Simulation summary

Crystal, Symmetry, Case, Method, Remark, Result, experiment
VAgK2S4, No. 70, -, PBE, -, unit-cell edge length b 13.250 Å; lattice parameter c 22.741 Å, "a = 5.807, b = 12.939, c = 22.296 Å (diffraction, on the paper's own axes)"
ZnRaH4, No. 62, -, r²SCAN, -, calculated direct band gap 3.64 eV; calculated Eg (with SOC) 3.60 eV, -
CaCu2O3, Pmmn, -0.5% biaxial strain in the (001) plane, optB86b-vdW, -, average DOS within approximately ±0.4 eV of the Fermi level 0.285 states/eV per atom, -
Ba8Pt4Ag, Cm, -, r²SCAN, -, EFG tensor eigenvalue Vzz for Ag -2.03 ×10²¹ V/m²; electric field gradient asymmetry η at the silver nucleus 0.44, -
CoFeSrGe2, No. 119, -, r²SCAN, -, first-neighbor distance r(Co–Ge) 2.40 Å; first-neighbor distance r(Fe–Ge) 2.40 Å; first-neighbor distance r(Sr–Ge) 3.29 Å, -
ZnHgSeS, No. 160, -, "strained cells' levels (r²SCAN, without spin-orbit coupling)", -, CBM deformation potential E_def 5.2 eV, -
Li2KCs3P2, No. 6, -, DSH+SOC, -, calculated energy band gap 2.1 eV, -
ReKH2Cl8, No. 2, -, r²SCAN+rVV10, -, mean-field critical temperature 100 K; Weiss constant θ 92 K; magnon bandwidth 51 meV; maximum magnon velocity 4.5 km/s; velocity of the slowest spin waves 0.37 km/s, -
Sn3Si3CGe5, No. 8, "neutral Sn antisite on the Si site (site 1 of 3), 36-atom supercell", r²SCAN, doubtful: the result may have an error that comes from the set-up or the analysis, mean radial shift ⟨Δr⟩ of the defect's first neighbours (negative if inward) 0.214 Å, -
TiNiB3, Cmcm, -, r²SCAN, "metallic, and in good metals electrons carry most of the heat", Pugh's ductility index (B/G) 1.40; speed of sound (longitudinal) 9.56 km/s; vt 5.78 km/s; Debye velocity 6.39 km/s; Debye temperature 939 K; minimum lattice contribution to the thermal conductivity 2.9 W/(m·K), -
amorphous Si4O5N2, -, "Nb on Si's site, mean over sites", HSE06, this method missed its lab check in oxides; a learned potential made the glass; HSE06 spreads holes too much in silica, "Et − EV, vertical transition +1 → 0 3.32 eV; E_CBM − ε_vert(+1→0) 2.14 eV; Et − EV, vertical transition 0 → +1 1.18 eV; E_CBM − ε_vert(0→+1) 4.27 eV; Et − EV, vertical transition 0 → -1 5.45 eV; E_CBM − ε_vert(0→-1) 0.00 eV", -
Cu3SbS3, No. 19, -, r²SCAN, -, strongest IR peak position 276 cm^-1; integrated IR intensity (strongest peak) 294 km/mol; total IR intensity 1025 km/mol; highest polar LO phonon frequency 349 cm^-1, -
K4OF2, No. 55, -, r²SCAN, -, EFG tensor eigenvalue Vzz for O 2.36 ×10²¹ V/m²; electric field gradient asymmetry η at the oxygen nucleus 0.36; absolute value of eQV_zz/h at the oxygen nucleus 1.46 MHz; highest ν_NQR(O) 0.428 MHz; EFG tensor eigenvalue Vzz for F -0.58 ×10²¹ V/m²; electric field gradient asymmetry η at the fluorine nucleus 0.08, -
Ga8Ag2Mg, No. 12, -, r²SCAN, -, "ωp 5.31 eV; vF,rms 8.24 ×10⁵ m/s; resistivity–mean free path product (ρλ) 15.5 ×10⁻¹⁶ Ω m²; minimum plasma frequency 4.52 eV; maximum plasma frequency 6.21 eV; product of resistivity and electron mean free path along the most favourable axis 11.9 ×10⁻¹⁶ Ω m²", -
zinc-blende CdS, F-43m, +2% uniaxial strain along [110], PBEsol, -, average volume per atom 25 Å3/atom, unstrained CdS (F-43m): volume = 24.81 Å³/atom (diffraction)
HfAg2F7, No. 15, -, r²SCAN, -, elastic tensor component C46 4.0 GPa, -
RbCrTe2, R3m, -, r²SCAN with spin–orbit coupling, -, spin magnetization 0.29 T, -
CdInAsS, R3m, "Cd on In's site, in the growth that favours it most", r²SCAN+rVV10 with HSE06 band edges, -, defect formation energy at mid-gap 0.59 eV, -
CrY2O6, No. 15, -, r²SCAN, -, first-order pressure coefficient of the electronic gap -22.1 meV/GPa; calculated V(dE_g/dV) 2.78 eV; calculated aV (lowest direct gap) 2.93 eV; bulk modulus under hydrostatic loading 126 GPa, -
MoCeO4Cl, No. 7, using the r2SCAN+U-optimized structure, r²SCANh, -, calculated energy band gap 1.9 eV, -
La2Te2S, No. 166, under biaxial strain of -3% in the (0001) plane, rev-vdW-DF2, -, directionally averaged hole effective mass (harmonic mean) 0.556 m_e; E_strain 12.56 meV per atom; average in-plane stress (σxx + σyy)/2 (tensile > 0) -1.982 GPa, -
IrS2H, No. 160, -, r²SCAN+rVV10, -, electron mass m* in the basal (ab) plane 0.46 m_e; electron effective mass along c 0.60 m_e, -
Pb3Xe11F58P6, No. 12, -, r²SCAN+rVV10, -, hole DOS effective mass 5.0 m_e; effective density of states in the valence band at 300 K 2.8e+20 cm^-3; VB1–VB2 splitting 0.00 eV, -
EuRb2Cl4, No. 139, -, r²SCAN+rVV10, -, "number of electrons in occupied 3p states per Cl atom 5.6; chlorine 3p band centre (filled states only, valence band top at zero) -5.35 eV", -
Ti4Fe11O20, No. 15, -, r²SCAN+U, -, calculated direct band gap 0.79 eV, -
MgSrSe2, No. 166, "Lu-for-Sr substitution, 1/7 substitution", optB88-vdW, -, calculated largest energy gap near the Fermi level 2.275 eV; calculated electronic gap between occupied and empty levels 0.000 eV, -
Cu3Au-type Cu3Pd, -, at 1.5 GPa, PBEsol, -, lowest zone-centre optic mode frequency (negative when imaginary) 154.8 cm^-1, -
AgBSe2, No. 9, -, r²SCAN, -, first-neighbor distance r(B–Se) 1.93 Å; first-neighbor distance r(Ag–Se) 2.62 Å, -
delta-Ni3Nb, -, -1% [010] uniaxial strain, PBEsol, -, "average DOS within approximately ±0.2 eV of the Fermi level 0.643 states/eV per atom; E_strain 1.176 meV per atom; σ (uniaxial, tension positive) -3.276 GPa", -
Ac4O5Te, No. 164, -, "the study of doping limits (r²SCAN, against HSE06's band edges)", -, E_pin(p-type) − E_VBM -0.31 eV; CBM energy minus n-type Fermi-level pinning energy -0.54 eV, -
Sn3Se2I2, C2/m, on the lattice of Sn3S2I2, r²SCAN+rVV10, without LO-TO splitting, ω_max(Γ) 165 cm^-1, -
RbK2ReO4, I-4, -, LDA, -, ΔHf -1.9 eV atom⁻¹, -